First-principles data

When monoclinic aluminum niobate (AlNbO4) is calculated with GGA-PBEsol, the lowest optical phonon at the zone centre (negative if imaginary) is 120.6 cm⁻¹, the mean linear thermal expansion coefficient at 300 K is 3.172 10⁻⁶/K, the mean Grüneisen parameter at 300 K is 0.714, the heat capacity at constant pressure at 300 K is 105.84 J/(mol K) and the entropy at 298.15 K is 90.60 J/(mol K). As measured, it has a heat capacity of 98.88 J/(mol K) (polycrystal, 273 K, DSC).
When copper aluminum disulfide (CuAlS2) in C2 is calculated with GGA-PBEsol, the lowest optical phonon at the zone centre (negative if imaginary) is 47.61 cm⁻¹, the mean Grüneisen parameter at 300 K is 0.054, the heat capacity at constant pressure at 300 K is 86.68 J/(mol K) and the entropy at 298.15 K is 118.60 J/(mol K).
When Si7C in I-42m is calculated with PET-OMAD-S (machine-learned potential), the lowest optical phonon at the zone centre (negative if imaginary) is 155.7 cm⁻¹, the mean linear thermal expansion coefficient at 300 K is 1.787 10⁻⁶/K, the mean Grüneisen parameter at 300 K is 0.318, the heat capacity at constant pressure at 300 K is 151.36 J/(mol K) and the entropy at 298.15 K is 141.28 J/(mol K).
When intermetallic IrIn2 in Fm-3m is calculated with PET-OMAD-S (machine-learned potential), the lowest optical phonon at the zone centre (negative if imaginary) is 140.7 cm⁻¹, the mean linear thermal expansion coefficient at 300 K is 9.729 10⁻⁶/K, the mean Grüneisen parameter at 300 K is 1.706, the heat capacity at constant pressure at 300 K is 73.83 J/(mol K) and the entropy at 298.15 K is 125.40 J/(mol K).
We ran GGA-PBEsol on nickel monoaluminide (NiAl) in C2/m and found that its lowest optical phonon at the zone centre (negative if imaginary) is 151.2 cm⁻¹, its mean linear thermal expansion coefficient at 300 K is 10.99 10⁻⁶/K, its mean Grüneisen parameter at 300 K is 1.738, its heat capacity at constant pressure at 300 K is 45.42 J/(mol K) and its entropy at 298.15 K is 49.38 J/(mol K). Measurements on NiAl (Pm-3m) find a linear thermal expansion coefficient of 15.3 10⁻⁶/K (mean up to 1000 C) and a heat capacity of 45.9 J/(mol K) (300 K). Measurements on NiAl (cubic, Pm-3m) find a standard entropy of 54.1 J/(mol K) (298 K).
When HfSnO4 (hafnium tin oxide) in P2_1/m is calculated with PET-OMAD-S (machine-learned potential), the lowest optical phonon at the zone centre (negative if imaginary) is 75.36 cm⁻¹, the mean linear thermal expansion coefficient at 300 K is 9.463 10⁻⁶/K, the mean Grüneisen parameter at 300 K is 1.551, the heat capacity at constant pressure at 300 K is 115.74 J/(mol K) and the entropy at 298.15 K is 117.96 J/(mol K).
We ran r²SCAN on tin (Sn) in Cmcm and found that its lowest optical phonon at the zone centre (negative if imaginary) is 17.50 cm⁻¹, its mean linear thermal expansion coefficient at 300 K is 4.599 10⁻⁶/K, its mean Grüneisen parameter at 300 K is 0.487, its heat capacity at constant pressure at 300 K is 24.19 J/(mol K) and its entropy at 298.15 K is 44.15 J/(mol K). In experiments on Sn (I41/amd), the linear thermal expansion coefficient is 23 10⁻⁶/K (solder) and the Grüneisen parameter is 2.11 (293 K). In experiments on Sn (phase not stated), the heat capacity is 27.3 J/(mol K) (323 K, on heating). In experiments on Sn (β (white tin), tetragonal, I41/amd), the standard entropy is 51.2 J/(mol K) (298 K).
We ran PET-OMAD-S (machine-learned potential) on Ba2As (barium arsenide) in Fm-3m and found that its lowest optical phonon at the zone centre (negative if imaginary) is 94.96 cm⁻¹, its mean linear thermal expansion coefficient at 300 K is 7.145 10⁻⁶/K, its mean Grüneisen parameter at 300 K is 0.642, its heat capacity at constant pressure at 300 K is 73.86 J/(mol K) and its entropy at 298.15 K is 143.07 J/(mol K).
We ran PET-OMAD-S (machine-learned potential) on LiAlGe in F-43m and found that its lowest optical phonon at the zone centre (negative if imaginary) is 288.6 cm⁻¹, its mean linear thermal expansion coefficient at 300 K is 13.22 10⁻⁶/K, its mean Grüneisen parameter at 300 K is 1.126, its heat capacity at constant pressure at 300 K is 66.90 J/(mol K) and its entropy at 298.15 K is 75.39 J/(mol K).
We ran PET-OMAD-S (machine-learned potential) on intermetallic TiAl4 in I4/mmm and found that its lowest optical phonon at the zone centre (negative if imaginary) is 75.84 cm⁻¹, its mean linear thermal expansion coefficient at 300 K is 18.63 10⁻⁶/K, its mean Grüneisen parameter at 300 K is 2.001, its heat capacity at constant pressure at 300 K is 117.20 J/(mol K) and its entropy at 298.15 K is 131.10 J/(mol K).
When InGaAlN3 (indium gallium aluminum nitride) in Cm is calculated with GGA-PBEsol, the lowest optical phonon at the zone centre (negative if imaginary) is 135.1 cm⁻¹, the mean linear thermal expansion coefficient at 300 K is 3.574 10⁻⁶/K, the mean Grüneisen parameter at 300 K is 0.774, the heat capacity at constant pressure at 300 K is 106.14 J/(mol K) and the entropy at 298.15 K is 100.62 J/(mol K).
When Pb3S2Se in P-3m1 is calculated with PET-OMAD-S (machine-learned potential), the lowest optical phonon at the zone centre (negative if imaginary) is 42.50 cm⁻¹, the mean linear thermal expansion coefficient at 300 K is 23.17 10⁻⁶/K, the thermal expansion coefficient across the c axis at 300 K is 12.37 10⁻⁶/K, the thermal expansion coefficient along the c axis at 300 K is 44.76 10⁻⁶/K, the mean Grüneisen parameter at 300 K is 2.348 and the heat capacity at constant pressure at 300 K is 153.48 J/(mol K).
We ran PET-OMAD-S (machine-learned potential) on ruthenium (Ru) and found that its lowest optical phonon at the zone centre (negative if imaginary) is 207.0 cm⁻¹, its mean linear thermal expansion coefficient at 300 K is 5.768 10⁻⁶/K, its thermal expansion coefficient across the c axis at 300 K is 3.927 10⁻⁶/K, its thermal expansion coefficient along the c axis at 300 K is 9.448 10⁻⁶/K, its mean Grüneisen parameter at 300 K is 1.966 and its heat capacity at constant pressure at 300 K is 23.18 J/(mol K). Measurements on it find a linear thermal expansion coefficient of 6.4 10⁻⁶/K (298 K), a linear thermal expansion coefficient of 6.7 10⁻⁶/K (hcp, in the basal plane, 300 K), a linear thermal expansion coefficient of 8.6 10⁻⁶/K (along c, 293 K) and a heat capacity of 24.06 J/(mol K) (hcp, 298 K).
We ran r²SCAN on MgHg3Te4 in I-42m and found that its lowest optical phonon at the zone centre (negative if imaginary) is 19.92 cm⁻¹, its mean linear thermal expansion coefficient at 300 K is 5.040 10⁻⁶/K, its mean Grüneisen parameter at 300 K is 0.516, its heat capacity at constant pressure at 300 K is 194.56 J/(mol K) and its entropy at 298.15 K is 402.72 J/(mol K).
We ran r²SCAN on HfGe2TiO8 in Cmm2 and found that its lowest optical phonon at the zone centre (negative if imaginary) is 92.41 cm⁻¹, its mean linear thermal expansion coefficient at 300 K is 4.653 10⁻⁶/K, its mean Grüneisen parameter at 300 K is 1.131, its heat capacity at constant pressure at 300 K is 218.2 J/(mol K) and its entropy at 298.15 K is 194.9 J/(mol K).
We ran GGA-PBEsol on Al2PBi in I-42d and found that its lowest optical phonon at the zone centre (negative if imaginary) is 55.89 cm⁻¹, its mean linear thermal expansion coefficient at 300 K is 3.176 10⁻⁶/K, its mean Grüneisen parameter at 300 K is 0.410, its heat capacity at constant pressure at 300 K is 88.40 J/(mol K) and its entropy at 298.15 K is 121.68 J/(mol K).